Simulation summary

* scheelite-type LuVO4 (space group I41/a), +1.5% shear strain between [100] and [001]: PBEsol low-frequency dielectric constant 16.9
* AgRh2Te4 (space group Fd-3m, cubic): r2SCAN+rVV10 shear modulus 17.9 GPa, Young's modulus 50.1 GPa, Poisson's ratio ν 0.40, ρ 7.74 g cm⁻³, B 80.4 GPa, AU 0.00
* FrK4Cl5 (space group Immm, orthorhombic): r2SCAN+rVV10 shifted to the HSE06 gap direct optical absorption onset E_onset at 1 μm⁻¹ 6.17 eV, computed offset of the absorption onset above the band gap 0.29 eV, direct optical absorption onset E_onset at 10 μm⁻¹ 7.10 eV, direct contribution to the absorption coefficient at 589 nm 0.00 per μm, ideal solar cell efficiency for a 0.5 μm thick absorber with direct absorption only 0.0 %
* IrMoO4 (space group Cmmm, orthorhombic): r2SCAN+U ρ 8.81 g cm⁻³, formation energy ΔEcp relative to the most competing phases 10 meV/atom, Fermi-level density of states 0.15 per eV per atom
* InCr4CoSe8 (space group F-43m, cubic), neutral Cu interstitial, 28 atoms per supercell, pure elements as reference: PBEsol defect formation energy 0.91 eV
* Pt3Cd (space group Cmmm, orthorhombic): r2SCAN 5d-projected electron count per Pt site in the occupied bands 9.1, band center ε_5d − EF of occupied Pt states -3.11 eV, 4d-projected electron count per Cd site in the occupied bands 10, band center ε_4d − EF of occupied Cd states -9.10 eV
* amorphous In48Ga36Sn16 oxide: r2SCAN+rVV10 (remark: a learned potential made the glass) Cahill-Watson-Pohl minimum thermal conductivity at room temperature 0.93 W/m-K, high-temperature k_min from the Cahill model 1.0 W/m-K, P-wave velocity VP 5.06 km/s, transverse acoustic velocity 2.56 km/s
* Sr3Co3N5 (space group P-1): r2SCAN average Sr Bader charge 1.45 e, average Co Bader charge 1.02 e, average N Bader charge -1.48 e
* SiO2 (silicon dioxide) (space group P-3m1, trigonal): vdW-DF-cx computed Eg (direct) 6.471 eV [measured: SiO2 (P42/mnm): optical gap 8.75 eV (single crystal, 290 K, optical absorption threshold)]
* Mo2IrAg2Pt3 (space group Pmm2, orthorhombic), uniaxial [001] strain of -3%, laterally clamped: LDA N(E) within ~0.2 eV of EF 0.897 states/eV per atom
* a-Ge–Si–As–Se (16 at.% Ge, 7 at.% Si, 9 at.% As and 68 at.% Se): r2SCAN+rVV10 (remark: a learned potential made the glass; this method failed its lab check; its conductivities tend to be low) thermal conductivity at 600 K from Allen-Feldman theory 0.137 W/m-K
* BiFe(BO3)2 (space group R-3): r2SCAN+U bismuth electric field gradient (Vzz) -9.89 ×10²¹ V/m², EFG asymmetry (Bi) 0.01, modulus of the bismuth nuclear quadrupole coupling e²Qq/h 101 MHz, maximum bismuth nuclear quadrupole resonance (NQR) frequency 16.8 MHz, iron electric field gradient (Vzz) -0.70 ×10²¹ V/m², EFG asymmetry (Fe) 0.04
* K2AgTaS4 (space group Fddd, orthorhombic): r2SCAN+rVV10 shifted to the HSE06 gap direct optical absorption onset E_onset at 1 μm⁻¹ 3.48 eV, computed offset of the absorption onset above the band gap 0.07 eV, direct optical absorption onset E_onset at 10 μm⁻¹ 3.72 eV, direct contribution to the absorption coefficient at 589 nm 0.00 per μm, ideal solar cell efficiency for a 0.5 μm thick absorber with direct absorption only 1.3 %
* CuNiCr2O8 (space group C2/m, monoclinic): r2SCAN+U conduction-band density-of-states effective mass 4.1 m_e, Nc at room temperature 2.1e+20 per cm³, separation between the lowest conduction band and the next one of the same spin 0.98 eV, hole effective mass 3.5 m_e, hole density-of-states effective mass 4.0 m_e, hole effective density of states (Nv) at room temperature 2e+20 per cm³
* Ca8P5Cl (space group I-4, tetragonal): r2SCAN specific heat capacity at constant volume cV (T = 298 K) 0.635 J/g·K
* Co3Ti15N11 (space group P4/mmm, tetragonal): r2SCAN heat of formation -1.57 eV/atom
* MgNiAu6 (space group P4/mmm, tetragonal): r2SCAN bare intraband plasma frequency ħω_p 5.92 eV, lowest principal unscreened plasma frequency 5.69 eV, plasmonic FOM (−Re ε/Im ε) at 633 nm 1.1, αs (opaque sample) 27 %, luminous transmittance of a 10 nm thick film 35 %, spectral width of the hyperbolic regime 0.00 eV
* BaSb2B4O12 (space group C2/c, monoclinic), 600 K: r2SCAN κ_lat 1.6 W/m-K, monoisotopic lattice thermal conductivity 1.6 W/m-K, κL at 100 nm grain size 1.4 W/m-K, lattice thermal diffusivity 0.54 mm²/s, isochoric volumetric heat capacity 2.93 MJ/(m³ K), anharmonic linewidth/frequency (heat-capacity-weighted, %) 4.1
* AuZrTe2 (space group Amm2): r2SCAN+rVV10 5d-projected electron count per Au site in the occupied bands 9.5, band center ε_5d − EF of occupied Au states -5.13 eV, 4d-projected electron count per Zr site in the occupied bands 3.0, band center ε_4d − EF of occupied Zr states -3.09 eV, 5s-projected electron count per Te site in the occupied bands 1.8, band center ε_5s − EF of occupied Te states -12.23 eV
* Co5PtAl6 (space group Cmmm, orthorhombic), neutral antisite Al on the Co sublattice (site 3 of 3), 36 atoms per supercell: HSE06 N(E) within ~0.4 eV of EF 0.238 states/eV per atom, spin polarization around the Fermi energy 6.21 %, net spin magnetisation per cell 11.7 Bohr magnetons, maximum spin magnetic moment on a single atom 1.401 Bohr magnetons
* LiCl·H2O (space group Cmcm, orthorhombic), F at the O position: HSE06 ε(+1/-1) − Ev 3.31 eV, Ec − ε(+1/-1) 3.63 eV
* Mg2SnS4 (space group Pnma, orthorhombic), Cr at the Sn position: r2SCAN with HSE06 band edges number of unpaired electrons in the +2 charge state 0.00, number of unpaired electrons in the +1 charge state 1, number of unpaired electrons in the 0 charge state 2, number of unpaired electrons in the -1 charge state 3, number of unpaired electrons in the -2 charge state 4, number of unpaired electrons in the -4 charge state 4
* SrMg3SnN4 (space group I41/a, tetragonal): r2SCAN ΔE_hull 0.0 meV/atom, atomisation energy per atom 4.04 eV/atom, ρ 4.39 g cm⁻³, ΔHf (incl. SOC) -0.776 eV/atom
* tetragonal Nb5Ge3: r2SCAN shear modulus 102 GPa, Young's modulus 260 GPa
* HfZrCoIr (space group F-43m): r2SCAN 5d-projected electron count per Ir site in the occupied bands 7.9, band center ε_5d − EF of occupied Ir states -3.84 eV
* CaNiZnSi2 (space group I-4m2, tetragonal): r2SCAN first-neighbor distance r(Si–Si) 2.38 Å, Ni–Si nearest-neighbor distance 2.40 Å, Zn–Si nearest-neighbor distance 2.40 Å, Ca–Si nearest-neighbor distance 3.07 Å
* CsHg (space group Pm-3m, cubic): HSE06 transverse sound velocity vt of the polycrystalline aggregate 0.717 km/s, θD^el 63.60 K
* alpha-molybdenum diboride (space group P6/mmm, hexagonal), (11-20)-plane biaxial strain: -1.5%: PET-MAD-S 1.6 (machine-learned potential) average volume per atom 8.6 A^3/atom [measured: unstrained MoB2 (P6/mmm): volume 8.36 Å³/atom (diffraction)]
* SrPt3Si2 (space group P6/mmm, hexagonal): r2SCAN computed band gap including spin-orbit coupling 0.00 eV
* SrAu4Si (space group Cmcm): r2SCAN worst-axis resistivity scaling figure of merit ρ0 × λ 40.9 ×10⁻¹⁶ Ω m²
* CoSn2 (cobalt distannide) (space group I4/mcm, tetragonal), +1.6% (100) biaxial strain, out-of-plane dimension fixed: r2SCAN N(E) within ~0.2 eV of EF 0.485 states/eV per atom, elastic strain energy 7.711 meV/atom, avg. in-plane stress (+ = tension) 4.109 GPa
* AgCu2SbS4 (space group I-42m, tetragonal): HSE06 computed band-gap energy 0.71 eV